DFT results

We ran r2SCAN on a neutral O vacancy defect in Ba2BiMgO6 (Fm-3m) (oxygen-rich environment) and found that its E_f is -0.40 eV.
When K4B3N3 (P321) is calculated with r2SCAN, the photon-energy span of the optically clear window above the lowest-lying plasmon mode is 2.50 eV, the width of the spectral range with hyperbolic behavior is 0.21 eV, the chroma C* is 16, the L* colour parameter is 93, the a* value is -2 and the b* component in CIE L*a*b* color space is 15.
When Ca9FeO10 (R-3m) (double counting: following, kelvin: 600) is calculated with PBEsol+DMFT at 600 K, paramagnetic, the charge gap of the paramagnetic DMFT solution is 2.9 eV, the largest long-lived local moment along one axis in paramagnetic DMFT is 3.9 μ_B and the largest equal-time local moment along one axis in DMFT is 3.90 μ_B.
When Cu3Mn2SbO6 (C2/m) is calculated with r2SCAN, the highest spin moment of any atom is 4.530 μ_B.
When body-centered cubic Li (-1.5% isotropic strain within the (001) plane) is calculated with r2SCAN, the atomic volume is 20.9 Å3/atom. In the lab, unstrained Li (Im-3m) shows a volume of 21.05 Å³/atom (20 K, diffraction).
When half-Heusler HfPtGe is calculated with PET-MAD-S 1.6+D3(BJ) (machine-learned potential), the lowest zone-center optical phonon frequency (negative if imaginary) is 170.8 1/cm.
When BaPb2As2 (R-3m) is calculated with rev-vdW-DF2, the atomic volume is 32.1 Å3/atom.
We ran r2SCAN on Rb3K5S4 (P-43m) and found that its density ρ is 2.24 g/cc, its signed distance to the hull of all other phases (positive above) is 15 meV atom⁻¹ and its cohesion energy is 2.76 eV per atom.
When CuTiO3 (Cc) is calculated with r2SCANh, the calculated lowest direct bandgap is 2.48 eV and the density ρ is 5.19 g/cc.
When Lu3OsC4 (Immm) is calculated with r2SCAN, the density ρ is 12.33 g/cc, the signed distance to the hull of all other phases (positive above) is 68 meV atom⁻¹, the cohesion energy is 6.88 eV per atom and the total DOS at the Fermi energy is 0.27 per eV per atom.
When L1₂-ordered Pt3Ag is calculated with r2SCAN, the heat of formation is 0.00 eV per atom.
When ScInN2 (P3m1) is calculated with PET-MAD-S 1.6 (machine-learned potential) (remark: without LO-TO splitting), the top zone-centre optical mode is 556 1/cm.
We ran HSE06 on NaI (Fm-3m) and found that its calculated lowest direct band-gap energy E_dir is 4.894 eV. Measurements on it find a band gap of 5.9 eV (300 K, Tl-activated scintillator).
When NaLi2PtH3 (P4/mmm) is calculated with PBEsol, the heat of formation is -0.41 eV per atom.
We ran r2SCAN on RuIr2 (P6_3/mmc) and found that its net magnetization is 0.00 μB/atom.
When CaLa2VO6 (P21/c) is calculated with r2SCAN+U, the density ρ is 5.78 g/cc and the signed distance to the hull of all other phases (positive above) is 29 meV atom⁻¹.
We ran HSE06 on KFe2Te3 (P2_1/m) and found that its calculated lowest direct bandgap is 1.51 eV.
When AcVO3 (Pm-3m) is calculated with r2SCAN+U, the K0 is 187 GPa.
When ScAlN2 (P3m1) (-4.5% biaxial strain in the (0001) plane, other dimensions held) is calculated with PET-OMat-S (machine-learned potential), the E(ε) − E(0) is 62.96 meV atom⁻¹ and the average in-plane stress (tensile positive) is -19.54 GPa.
When cubic perovskite KMgH3 (-0.75% uniaxial strain parallel to [111]) is calculated with PBEsol, the atomic volume is 12.4 Å3/atom. Experiment gives unstrained KMgH3 (Pm-3m) a volume of 13.04 Å³/atom (diffraction).
We ran LDA on an isolated sheet of InGaSe2 (P6_3mc) (1 monolayer) and found that its energy of cleavage is 0.16 J m-2.
When CuCo3 (R-3m) is calculated with PET-OMat-S (machine-learned potential), the K0 is 176 GPa.
When PtPoI8 (C2) is calculated with r2SCAN+rVV10, the density ρ is 6.03 g/cc, the signed distance to the hull of all other phases (positive above) is 29 meV atom⁻¹ and the cohesion energy is 2.19 eV per atom.
We ran PBE on zinc-blende ZnS (F-43m) and found that its calculated bandgap is 2.01 eV. Experiment gives it a band gap of 3.6 eV (sphalerite, at Γ).
We ran HSE06 on CaC2 (C2/m) and found that its calculated bandgap is 3.82 eV.
We ran PBE on TaCoAs (Pnma) and found that its density ρ is 12.43 g/cc, its signed distance to the hull of all other phases (positive above) is -10 meV atom⁻¹, its cohesion energy is 5.78 eV per atom and its total DOS at the Fermi energy is 0.73 per eV per atom.
When zinc-blende SiGe is calculated with GFN1-xTB (tight binding), the calculated bandgap is 0.34 eV. Experiment gives Si0.5Ge0.5 (alloy, amorphous) an optical gap of 1.43 eV (film, hydrogenated a-Si,Ge:H, about 50 at.% Ge, magnetron sputtered, Tauc plot).
When NbSi2N4 (P-3m1) is calculated with r2SCAN+rVV10, the atomic volume is 10.6 Å3/atom.
We ran r2SCAN+rVV10 on CaIBr (Pnma) and found that its heat of formation is -2.05 eV per atom.
When WO3 (P6mm) is calculated with HSE06, the calculated lowest direct bandgap is 4.22 eV. Experiment gives WO3 (P21/c) a smallest direct gap of 3.5 eV (direct optical gap, photoelectrochemical).
We ran r2SCAN on CdGeO3 (R-3c) and found that its calculated bandgap is 1.90 eV.
When Al5PAs4 (I-4m2) is calculated with GFN1-xTB (tight binding), the second-order elastic constant C44 is 39.88 GPa, the Poisson's ratio from the Hill-averaged bulk and shear moduli is 0.310, the HV (empirical estimate) is 4.463 GPa, the longitudinal sound speed in the polycrystalline material is 5.472 km/s, the polycrystalline transverse sound velocity is 2.873 km/s and the elastic Debye temperature θD is 343.5 K.